Simulation summary

zinc-blende GaSb (F-43m), +1.2% biaxial strain in the (001) plane / DFT-PBEsol / G$_{Hill}$: 30.68 GPa / Young's modulus (Voigt–Reuss–Hill average): 76.12 GPa / energy relative to the unstrained structure: 1.769 meV per atom / half-trace of the in-plane stress tensor (compression negative): 0.936 GPa / ν$_{VRH}$: 0.241 / longitudinal sound velocity v$_l$ (polycrystalline): 4.040 km s⁻¹; vs experiment: unstrained GaSb (F-43m): shear modulus 34.2 GPa (isotropic average of measured elastic constants), Poisson's ratio 0.248 (isotropic average of measured elastic constants), longitudinal speed of sound 4.3 km/s; unstrained GaSb (cubic, F-43m): Young's modulus 76 GPa (298 K)
cubic Hf$_3$NbC$_4$ (Pm$\bar{3}$m) / PET-OMAD-S (machine-learned potential) / G$_{Hill}$: 164.8 GPa / Young's modulus (Voigt–Reuss–Hill average): 404.7 GPa / maximum phonon frequency at Γ (simulation cell): 580.8 cm-1 / mixing energy relative to HfC and NbC in the Fm$\bar{3}$m structure: -27.52 meV per atom / ν$_{VRH}$: 0.228 / longitudinal sound velocity v$_l$ (polycrystalline): 6.292 km s⁻¹
diamond-cubic Ge (Fd$\bar{3}$m) / DFT (LDA) / G$_{Hill}$: 54.76 GPa / Young's modulus (Voigt–Reuss–Hill average): 131.3 GPa / single-crystal elastic constant C11: 127.5 GPa / single-crystal elastic constant C12: 45.23 GPa / single-crystal elastic constant C44: 66.33 GPa; vs experiment: shear modulus 53 GPa, Young's modulus 133 GPa (polycrystal, 298 K), C11 129.8 GPa (diamond structure, elastic wave velocity), C12 48.23 GPa (single crystal, 298 K), C44 67.1 GPa (at room temperature, by ultrasonic waves, on a single crystal)
sylvite (KCl) / DFT-PBE / G$_{Hill}$: 9.32 GPa / Young's modulus (Voigt–Reuss–Hill average): 23.53 GPa / single-crystal elastic constant C11: 36.96 GPa / single-crystal elastic constant C12: 6.32 GPa / single-crystal elastic constant C44: 6.60 GPa / maximum phonon frequency at Γ (simulation cell): 138.1 cm-1; vs experiment: shear modulus 10.5 GPa (isotropic-solid value), Young's modulus 25 GPa (cubic, 293 K, polycrystalline average calculated from single-crystal elastic data), C11 40.69 GPa (NaCl type, single crystal, 298 K, adiabatic), C12 6.6 GPa (single crystal, 300 K, adiabatic), C44 6.35 GPa (single crystal, 300 K)
monoclinic CoAl$_5$ (P2/m) / MACE-MPA-0 (machine-learned potential) / G$_{Hill}$: 34.19 GPa / Young's modulus (Voigt–Reuss–Hill average): 92.37 GPa / ν$_{VRH}$: 0.351 / longitudinal sound velocity v$_l$ (polycrystalline): 6.365 km s⁻¹ / S-wave velocity of the polycrystalline material: 3.052 km s⁻¹ / Debye temperature derived from elastic moduli: 417.9 K
cubic SrMg$_3$O$_4$ (Pm$\bar{3}$m) / DFT (r2SCAN) / G$_{Hill}$: 94.02 GPa / Young's modulus (Voigt–Reuss–Hill average): 228.4 GPa / ν$_{VRH}$: 0.214 / longitudinal sound velocity v$_l$ (polycrystalline): 8.132 km s⁻¹ / S-wave velocity of the polycrystalline material: 4.903 km s⁻¹ / Debye temperature derived from elastic moduli: 706.6 K
tetragonal TiSiC$_2$ (P$\bar{4}$m2) / DFT-PBEsol / G$_{Hill}$: 72.43 GPa / Young's modulus (Voigt–Reuss–Hill average): 193.0 GPa / single-crystal elastic constant C11: 365.0 GPa / single-crystal elastic constant C12: 59.43 GPa / single-crystal elastic constant C13: 143.4 GPa
rock-salt CaS, at 1 GPa / DFT-PBEsol / G$_{Hill}$: 43.60 GPa / Young's modulus (Voigt–Reuss–Hill average): 107.2 GPa / single-crystal elastic constant C11: 149.6 GPa / single-crystal elastic constant C12: 24.13 GPa / single-crystal elastic constant C44: 34.06 GPa